[r²SCAN+rVV10] FrAuNpTe3 (Cmcm): Au 5d electron count per atom (filled states) = 9.7, centre of gravity of the occupied Au 5d states with respect to the top of the valence band = -3.87 eV, Np 6d electron count per atom (filled states) = 2.4, Np 5f electron count per atom (filled states) = 4.1, centre of gravity of the occupied Np 5f states with respect to the top of the valence band = -0.98 eV, Te 5s electron count per atom (filled states) = 1.7
[r²SCAN+rVV10 with HSE06 band edges] cubic SrF2(110)/rhombohedral BaTiO3(11-20) heterojunction: valence band offset of the film with respect to the substrate = -3.01 eV, conduction band offset of the film with respect to the substrate = 2.39 eV
[r²SCAN] tetragonal ScAgGe2 (P4/mmm): Sc 3d electron count per atom (filled states) = 2.0, normalized first moment of the occupied Sc 3d projected density of states about EF = -2.36 eV, Ag 4d electron count per atom (filled states) = 9.8, normalized first moment of the occupied Ag 4d projected density of states about EF = -5.36 eV, Ge 4s electron count per atom (filled states) = 1.6, normalized first moment of the occupied Ge 4s projected density of states about EF = -8.51 eV
[GGA-PBEsol] delafossite CuScO2 (R-3m): atomic volume = 12.6 Å³ per atom [observed: volume = 12.75 Å³/atom (diffraction)]